At the r2SCAN+rVV10 with HSE06 band edges level, a F-43m AlAs (110)/Pca21 Bi2MoO6 (100) stack shows a valence band offset ΔE_v (positive if lower in Bi2MoO6) of 2.57 eV and a conduction band offset ΔE_c (positive if lower in Bi2MoO6) of 1.51 eV. At the DFT (r2SCAN) level, RbAu3Ga2 in Pnma, no. 62 shows an Au 5d projected DOS at the Fermi level (states/eV per Au atom) of 0.070, a Ga 4s projected DOS at the Fermi level (states/eV per Ga atom) of 0.058 and a Ga 4p projected DOS at the Fermi level (states/eV per Ga atom) of 0.50. According to DFT (r2SCAN), Y3PtN in Cmcm, no. 63 has a (ρλ)_max (worst transport axis) of 61.9 ×10⁻¹⁶ Ω m² and a charge-current spin polarization P_j of 19 %. At the r2SCAN+rVV10 level, SrAu2Br8 in I422, no. 97 shows a valence-band separation E_v1 − E_v2 of 0.00 eV. According to r2SCAN+rVV10, cisplatin (diamminedichloroplatinum(II)) has a stiffness matrix element C44 of 5.5 GPa, a stiffness matrix element C55 of 4.6 GPa, a stiffness matrix element C66 of 7.7 GPa, a stiffness matrix element C14 of -0.8 GPa, a stiffness matrix element C15 of -0.4 GPa and a stiffness matrix element C16 of -2.9 GPa. According to DFT (r2SCAN), Sr7SiN6 in Pbcn, no. 60 has a 3p orbital population per Si atom (occupied states) of 1.1, a barycentre of the filled part of the Si 3p band referenced to the valence band edge E_v of -2.99 eV, a 2p orbital population per N atom (occupied states) of 4.7 and a barycentre of the filled part of the N 2p band referenced to the valence band edge E_v of -1.07 eV. According to r2SCAN+U, BaYFe4O7 in P21, no. 4 has a stiffness matrix element C11 of 150 GPa, a stiffness matrix element C12 of 106 GPa, a stiffness matrix element C13 of 78.1 GPa, a stiffness matrix element C22 of 182 GPa, a stiffness matrix element C23 of 102 GPa and a stiffness matrix element C33 of 165 GPa. According to DFT (r2SCAN), Y3Mg3PtCuAg in P-6, no. 174 has a (ρλ)_max (worst transport axis) of 19.4 ×10⁻¹⁶ Ω m². At the r2SCAN+U shifted to the HSE06 gap level, Cs2RbMnO4 in Imm2, no. 44 shows a static index of refraction (electronic only) of 1.76, an ε_inf of 3.09, an index of refraction at 589 nm of 1.80, a Δn (long-wavelength limit) of 0.012, a birefringence at 589 nm of 0.012 and an Abbe number of 25. At the DFT (r2SCAN) level, Ga2O3 in Pbcn shows a shear modulus of 108 GPa, an elastic modulus of 281 GPa, a Poisson ratio of 0.30, a crystal density of 6.63 g/cm³, a bulk modulus B of 235 GPa and a Ranganathan–Ostoja-Starzewski anisotropy index of 0.26. Experiment gives Ga2O3 (C2/m) a shear modulus of 79.9 GPa (single crystal, resonant ultrasound spectroscopy). Experiment gives Ga2O3 (α, R-3c) a density of 6.44 g/cm³ (X-ray density). Experiment gives Ga2O3 (β, C2/m) a Young's modulus of 228 GPa (Voigt average from measured single-crystal stiffnesses), a Poisson's ratio of 0.295 (Voigt average from measured single-crystal stiffnesses) and a bulk modulus of 202 GPa. At the r2SCAN with HSE06 band edges level, the Al_Si defect in BaSi7N10 in Pc, no. 7 (site 2a: 0.11 0.38 0.36) (remark: further charges may be stable) shows a zero-phonon transition energy for electron capture by the q = 0 defect of 4.02 eV, a lattice reorganization energy λ (e⁻ capture, initial q = 0) of 0.89 eV, a mean phonon energy of the q → q − 1 electron-capture transition with q = 0 of 76 meV, a classical CC-diagram barrier to nonradiative electron trapping by a defect of charge 0 of 2.75 eV, a luminescence peak if a centre of charge 0 captures an electron radiatively of 3.13 eV and a PL FWHM (300 K, electron capture, initial charge 0) of 0.65 eV. At the r2SCAN shifted to the HSE06 gap level, CsGaHP3O10 in C2, no. 5 shows a static index of refraction (electronic only) of 1.56, an ε_inf of 2.42, an index of refraction at 589 nm of 1.57, a Δn (long-wavelength limit) of 0.026, a birefringence at 589 nm of 0.027 and an Abbe number of 82. At the DFT (r2SCAN) level, Au2Zn in Cmcm, no. 63 shows a calculated band gap in the presence of spin-orbit coupling of 0.00 eV. According to r2SCAN+U shifted to the HSE06 gap, BiCrWO6 in P42nm, no. 102 has a direct absorption onset at α = 1 μm⁻¹ of 3.03 eV, a calculated absorption onset energy minus bandgap of 0.12 eV, a direct absorption onset at α = 10 μm⁻¹ of 3.07 eV, a direct optical absorption coefficient α at λ = 589 nm of 0.00 per μm and a limiting efficiency of a 0.5-micrometre-thick solar cell based on the direct absorption spectrum of 4.1 %. According to r2SCAN+rVV10, P-31m Ta2N (10-10) deposited on F-43m BN (110) (remark: this method failed a lab check: work of separation) has a work of interfacial separation of 2.32 J/m². At the DFT (r2SCAN) level, PdPt14Sb in Cmmm, no. 65 shows an intensity reflection coefficient at 450 nm of 65 %, an intensity reflection coefficient at 550 nm of 71 %, an intensity reflection coefficient at 633 nm of 75 % and an intensity reflection coefficient at 650 nm of 76 %. At the r2SCAN+rVV10 level, amorphous Al0.85Sc0.15O1.225N0.183 (remark: a learned potential made the glass) shows a mean Born effective charge of aluminum of 2.73 e, a mean Born effective charge of nitrogen of -2.25 e, a mean Born effective charge of oxygen of -1.98 e and a mean Born effective charge of scandium of 3.53 e. According to r2SCAN+U, α-sodium cobalt phosphate has a Néel point of 14 K, a magnetic ordering temperature in the mean-field approximation of 18 K, a θ_CW of -18 K, a magnon band width of 3.3 meV, a maximum magnon velocity of 1.9 km s⁻¹ and a minimum spin-wave velocity of 1.6 km s⁻¹. According to DFT (r2SCAN), NiSiAsP2 in Cm, no. 8 has a 4p orbital population per As atom (occupied states) of 3.4, an arsenic 4p band centre (filled states only, Fermi level at zero) of -4.68 eV, a 3p orbital population per P atom (occupied states) of 3.5 and a phosphorus 3p band centre (filled states only, Fermi level at zero) of -4.72 eV. At the DFT (r2SCAN) level, YZrNi4Ga2 in P-6m2, no. 187 shows an E_f of -0.6 eV/atom. At the DFT (r2SCAN) level, a random alloy of Al0.892Ga0.108P in F-43m shows an E_f of -0.7 eV/atom. At the HSE06+D3 level, indium selenide bromide in P63mc, no. 186 shows an average volume per atom of 29 Å³/atom. According to HSEsol, a slab model of the (110) surface of Hf2RhZn (approximately 9 Å thick) has a workfunction of 4.3 eV. At the PET-OMat-S (machine-learned potential) level, the Ir_i[0] defect in Y8IrZn2 in P-1, no. 2 (33-atom host supercell, chemical potentials taken from the elemental phases) shows a defect formation energy of -1.4 eV. According to r2SCAN+rVV10, Fm-3m Au (111) deposited on C2/c BeP2 (110) has a shortest film–substrate distance of 2.33 Å and a potential step due to the interface dipole of -0.13 eV. According to DFT (r2SCAN), the Cs4(CN)Br3 (010) surface in Aem2, no. 39 has a surface energy γ of 0.2 J/m². According to r2SCAN+rVV10, C13H6O4S5 in Cm, no. 8 has a stiffness matrix element C46 of 3.2 GPa. At the r2SCAN+U level, GaMoO4 in I41md, no. 109 shows a V_zz at the Ga nucleus of 2.07 ×10²¹ V/m², an asymmetry parameter η of the Ga EFG tensor of 0.06, a Ga quadrupolar coupling magnitude of 8.57 MHz, a highest NQR transition frequency for Ga of 4.29 MHz, a V_zz at the Mo nucleus of 5.81 ×10²¹ V/m² and an asymmetry parameter η of the Mo EFG tensor of 0.32. At the r2SCAN+rVV10 level, Ba2WS5 in Pnma, no. 62 shows a net spin moment of 0.0 Bohr magnetons per atom. According to r2SCAN+rVV10, KHgRuBr6 in P312 has a m_h* (ab plane) of 4.5 m₀ and a c-axis hole mass m_h,c of 12 m₀. At the r2SCAN with HSE06 band edges level, interstitial Li in 24R-SiC in R3m shows a donor level (0/+) above E_v of 2.54 eV and a donor level (0/+) below E_c of 0.06 eV. At the r2SCAN+rVV10 level, YCu2Sb2O4S2 in I4/mmm shows a CIELAB lightness L* of 58, a CIELAB a* of -3, a CIE 1976 b* coordinate of 5 and a metric chroma C*_ab of 6.